HfO2 (space group Pca21), Cr on Hf's site / r2SCAN with HSE06 band edges / number of singly occupied orbitals in the +2 charge state: 0.00 / number of singly occupied orbitals in the +1 charge state: 1 / number of singly occupied orbitals in the 0 charge state: 2 / number of singly occupied orbitals in the -1 charge state: 3 / number of singly occupied orbitals in the -2 charge state: 4 / number of singly occupied orbitals in the -4 charge state: 4
CrIn<sub>2</sub>SbO<sub>8</sub> (space group Cmmm) / PBEsol / G<sub>Hill</sub>: 77.47 GPa / aggregate Young's modulus Y (VRH): 204.1 GPa / largest local magnetic moment (spin contribution): 0.947 μ_B / ν<sub>H</sub>: 0.317 / longitudinal sound speed in the polycrystalline material: 6.782 km s⁻¹ / transverse acoustic velocity v<sub>T</sub> in polycrystalline form: 3.508 km s⁻¹
La<sub>2</sub>Fe<sub>2</sub>Ga<sub>2</sub>C (space group C2/m) / r2SCAN / DOS(E<sub>F</sub>): 0.25 per eV per atom
LuMoO<sub>4</sub>Cl (space group P-1) / r2SCAN / mean Bader charge on lutetium atoms: 2.28 e / mean Bader charge on molybdenum atoms: 2.78 e / mean Bader charge on oxygen atoms: -1.08 e / mean Bader charge on chlorine atoms: -0.74 e
CoIn5 (space group I4/mcm), Ni substituting for Co, 1 in 4 / rMS-RPBEl / electronic DOS in a window of about ±0.4 eV centered on the Fermi energy: 0.481 states/eV per atom
BaPdGaGe<sub>2</sub> (space group I-4m2) / r2SCAN / V/N: 21.7 A^3/atom
Ca3Hg2 (space group P4/mbm) / r2SCAN / bulk modulus B: 34 GPa
CdZnS2 (space group P-4m2), Zn on Cd's site, in the growth that favours it most / r2SCAN with HSE06 band edges / defect formation energy at the valence band maximum (q = +2): 0.74 eV / defect formation energy at the valence band maximum (q = 0): 0.00 eV
MnSi (space group Pm-3m) / MS2 / V/N: 10.6 A^3/atom; vs measured: MnSi (P213): volume = 11.82 Å³/atom (diffraction)
antimony(III) bromide (space group P-1) / evGW0@r2SCAN / calculated VBM–CBM gap: 3.40 eV
Ga<sub>3</sub>Ge (space group P4/mmm) / r2SCAN / Drude plasma frequency: 12.06 eV / square root of the mean-square Fermi velocity: 15.9 ×10⁵ m/s / λ × ρ<sub>0</sub>: 5.53 ×10⁻¹⁶ Ω m² / minimum plasma frequency: 11.26 eV / ħω_p (max): 13.52 eV / product of bulk resistivity and mean free path (ρ<sub>0λ</sub>) along the optimal axis: 4.47 ×10⁻¹⁶ Ω m²
scandium orthovanadate (space group Cmcm) / r2SCAN / stiffness coefficient c<sub>44</sub>: 58.0 GPa / stiffness coefficient c<sub>55</sub>: 60.9 GPa / stiffness coefficient c<sub>66</sub>: 37.3 GPa